DFT results

Sr6TaO8 [#225], (111) slab, terminated by half a layer of Sr over O; r2SCAN; direction-averaged surface stress (tensile positive) 0.8 N/m
AgNiS4 [#13]; r2SCAN; total magnetic moment per atom 0.00 μB per atom
SrTiOsO6 [#5]; r2SCAN; ΔE_hull 24 meV per atom; cohesive energy of the solid 5.89 eV/atom; mass density 5.65 g/cm^3; SOC-corrected formation energy -2.380 eV/atom
P63/mmc Li3P(0001) on P42/mmc PtS(100); r²SCAN+rVV10 with HSE06 band edges; hole barrier from Li3P into PtS 0.277 eV; electron barrier from PtS into Li3P -0.00500 eV
ScF3 [#191], (10-10) slab, terminated by half a layer of ScF over 2 F, from the bulk band edges; HSE06; surface ionisation energy 12.00 eV
quartz-type GeO2; r²SCAN0; average volume per atom 13.5 Å³ per atom [measured: volume = 13.53 Å³/atom (diffraction)]
RbPaBi2 [#166]; r²SCAN+rVV10; average QTAIM charge of Rb 0.74 e; average QTAIM charge of Pa 1.62 e; average QTAIM charge of Bi -1.18 e
Ag2InGaSe4 [#82], Mg_In center; r²SCAN+rVV10 with HSE06 band edges; (0/-) acceptor level above the valence band 0.05 eV; (0/-) acceptor level below the conduction band 1.13 eV
V2Fe3Ge2 [#160]; r2SCAN; formation energy from the elements -0.14 eV/atom
Rb3Ge2Cl7 [#139]; r²SCAN+rVV10 shifted to the HSE06 gap; calculated offset of the absorption onset above the band gap 0.00 eV; direct absorption edge (α = 10 μm⁻¹) 2.53 eV; α_dir(589 nm) 6.8 per μm; limiting efficiency of a 0.5-micrometre-thick solar cell based on the direct absorption spectrum 28.6 %
SrPt3Al2 [P6/mmm], In substituting for Al, 1 in 12; PBEsol; near-Fermi-level density of states (DOS, window half-width ≈ 0.4 eV) 0.308 states/eV per atom
BiGaSe3 [#40], (010) slab; r²SCAN+rVV10; surface ionisation energy 6.04 eV